{"compound": "ZnTe (zinc telluride)", "system": "-1.2% biaxial strain in the (001) plane", "method": "GGA-PBEsol", "volume [Å³/atom]": 27.6, "lab value": "unstrained ZnTe (F-43m): volume 28.22 Å³/atom (diffraction)"}
{"compound": "ZnP2S3", "space_group": "P-1", "method": "r2SCAN+rVV10", "volume [Å³/atom]": 20.4}
{"compound": "UCs4O5", "space_group": "I4/m, No. 87", "method": "GGA-PBEsol", "volume [Å³/atom]": 25.5}
{"compound": "In2AlN2P", "space_group": "I-4m2, No. 119", "method": "r²SCAN", "volume [Å³/atom]": 16.2}